Calculated properties

Hf3Ni4Bi4 in I-42m / r2SCAN meta-GGA / bulk over shear modulus 1.80 / longitudinal sound speed 4.04 km/s / transverse sound speed 2.28 km/s / mean sound speed 2.54 km/s / Debye temperature 273 K / minimum lattice thermal conductivity 0.63 W/(m K)
alpha-MoO3 in Pnma / PET-MAD, harmonic, on a structure that the potential relaxed and DFT didn't (remark: without LO-TO splitting) / top optical phonon 1016 cm-1; vs expt.: highest zone-centre phonon 1004 cm⁻¹ (298 K, b_u Mo-O1 stretch, infrared spectroscopy)
InGaZnO4 in P2/m, Al on Ga's site next to a vacancy of In, an ordered alloy / HSE06 hybrid DFT (remark: Al_Ga–v_In(-2) can rearrange into a lower defect; Al_Ga–v_In can rearrange into a lower defect) / metastable transition level above valence band (-1/-2) 1.26 eV / metastable transition level below conduction band (-1/-2) 1.72 eV
AgPtF6 in P-1 / r2SCAN meta-GGA / volume 13.6 Å³/atom
CsPr(SO4)2 in Pnna / r2SCAN meta-GGA / electron density of states mass 6.8 m_e / effective density of conduction states at 300 K 4.5e+20 per cm³ / distance to the next conduction band 0.00 eV / hole mass 5.1 m_e / hole density of states mass 7.1 m_e / effective density of valence states at 300 K 4.8e+20 per cm³
Hf2Cu7 in C2/m / r2SCAN meta-GGA / plasma frequency 3.69 eV / rms Fermi velocity 3.56 ×10⁵ m/s / resistivity times mean free path 14.2 ×10⁻¹⁶ Ω m² / lowest plasma frequency 3.18 eV / highest plasma frequency 4.17 eV / resistivity times mean free path along best axis 11.1 ×10⁻¹⁶ Ω m²
Hf2N2S in P-3m1 / r2SCAN with spin–orbit coupling / valence spin splitting 0.00 meV / valence spin splitting coefficient α 0.00 eV Å / conduction spin splitting 0.00 meV / conduction spin splitting coefficient α 0.00 eV Å
CaMgFe4O6 in C2/m / PBEsol+DMFT / largest lasting moment of a d shell in the paramagnet 3.857 μB / largest instantaneous moment of a d shell 3.876 μB
In2Ga3P2Sb3 in Cm, neutral P vacancy (next to 3 Ga and 1 In), 30-atom cell, from the pure elements / PBEsol+D3(BJ) (remark: doubtful: it includes the strain energy of another functional's geometry) / defect formation energy 2.28 eV
scheelite-type CaMoO4 in I41/a, +1.5% uniaxial strain along [110] / MGGAC / theoretical smallest direct gap 4.121 eV; vs expt.: unstrained CaMoO4 (I41/a): band gap 3.87 eV (powder, optical band gap)
Nd3MnGaS7 in P63, at 600 K / r2SCAN meta-GGA / median free path (heat carriers) 23 nm / median speed (heat carriers) 2.4 km/s / median lifetime (heat carriers) 7.2 ps
Ca5Co2Nb4O18 in Pc / r2SCAN+U / theoretical least direct gap 2.77 eV
CaInAl in P-6m2 / r2SCAN meta-GGA / field gradient Vzz (Ca) 0.10 ×10²¹ V/m² / field gradient's asymmetry (Ca) 0.00 / quadrupole coupling size (Ca) 0.097 MHz / highest NQR line (Ca) 0.021 MHz / field gradient Vzz (In) 13.7 ×10²¹ V/m² / field gradient's asymmetry (In) 0.00
AgBiZnF6 in P-31c / r2SCAN meta-GGA / gap slope with pressure -79.9 meV/GPa / theoretical gap slope with log volume 2.71 eV / theoretical least direct gap slope with log volume 2.71 eV / hydrostatic bulk modulus 33.9 GPa
β-GaS in P63/mmc / PBEsol+D3 (remark: without LO-TO splitting) / top optical phonon 372 cm-1; vs expt.: highest zone-centre phonon 357.6 cm⁻¹ (β, 298 K, A1g mode, Raman)
BaSe2S in P-421m, holes / HSE06 with spin–orbit coupling / Seebeck coefficient at 300 K (doping 1e+18 per cm³) 587 μV/K / Seebeck coefficient at 300 K (doping 1e+19 per cm³) 394 μV/K / Seebeck coefficient at 300 K (doping 1e+20 per cm³) 235 μV/K / Seebeck coefficient at 300 K (doping 1e+21 per cm³) 138 μV/K
Ag5AlS4 in P-421m / r2SCAN+rVV10 / net moment 0.00 μB/atom
Mg(NO3)2·2H2O (100) surface in P21/c, O-terminated, with H beneath, from the bulk band edges / r2SCAN+rVV10 / surface ionization energy 7.42 eV
Hf6IrSb2 in P31m, bismuth at the antimony position (Bi_{Sb}), 1 in 6 / r2SCAN meta-GGA / substitution energy 1.08 eV
La3YMn4Si4 in P4mm / r2SCAN meta-GGA / volume 21.5 Å³/atom
ordered YGe0.5Si0.5 in Pmc21 / r2SCAN meta-GGA / mean Bader basin volume (Y) 17.0 Å³ / mean Bader basin volume (Ge) 27.6 Å³ / mean Bader basin volume (Si) 27.1 Å³
In6N3P2As in Pmm2 / r2SCAN meta-GGA / density of states within about 0.4 eV of the Fermi level 0.168 states/eV per atom
SnGeBi2Te5 in R3m / DFT-LDA / lowest optical phonon at the zone centre (negative if imaginary) 26.89 cm⁻¹
GaAl4Sb5 in Imm2 / Boltzmann equation in r2SCAN+rVV10 / share of the lattice thermal conductivity that is tunnelling between modes in r2SCAN with dispersion forces at 300 K 0.46 % / ratio of the best direction's lattice thermal conductivity to the worst's at 300 K by the Boltzmann equation in r2SCAN 1.28 / lattice thermal conductivity in its worst direction at 300 K by the Boltzmann equation in r2SCAN 32.62 W/(m K) / mean width of the phonons, as a share of their frequency, in r2SCAN with dispersion forces at 300 K 0.3 % / mean lattice thermal conductivity at 300 K by the Boltzmann equation in r2SCAN 37.02 W/(m K)
chalcopyrite-type ZnGeP2, hydrogen in an interstitial position (H_{i}) / r2SCAN with HSE06 band edges / transition level above valence band (+1/-1) 1.25 eV / transition level below conduction band (+1/-1) 0.64 eV
CrNbSe5 in P21/m / r2SCAN+rVV10 / electrons per atom (filled shells, Cr 3d) 4.8 / band centre from the Fermi level (filled shells, Cr 3d) -2.10 eV / electrons per atom (filled shells, Nb 4d) 4.0 / electrons per atom (filled shells, Se 4p) 4.3 / band centre from the Fermi level (filled shells, Se 4p) -3.39 eV
Ca(SCN)2 in C2/c / r2SCAN meta-GGA / hole Frohlich coupling 4.06 / hole polaron binding 145 meV / mean longitudinal polar phonon 34 meV
ZrCoSi in Pnma / r2SCAN meta-GGA / rms displacement at 298 K (Zr, a) 0.060 Å / rms displacement at 298 K (Zr, b) 0.065 Å / rms displacement at 298 K (Zr, c) 0.062 Å / rms displacement at 298 K (Co, a) 0.070 Å / rms displacement at 298 K (Co, b) 0.063 Å / rms displacement at 298 K (Co, c) 0.066 Å
HfNi2Pd in P4/mmm / r2SCAN meta-GGA / absorption of a small sphere in water (400 to 700 nm) 7.7 μm²/μm³ / absorption of a small sphere in water (700 to 1350 nm) 1.4 μm²/μm³
Ba3Sb2O8 in R-3m, on the lattice of Ba3As2O8 / r2SCAN meta-GGA / theoretical smallest direct gap 3.792 eV
Cs2CaCd2S4 in C2/m, -2.4% uniaxial strain along [100] / HSE06 hybrid DFT / theoretical band gap 2.99 eV
WMo5 in C2/m / r2SCAN meta-GGA / bulk modulus 281 GPa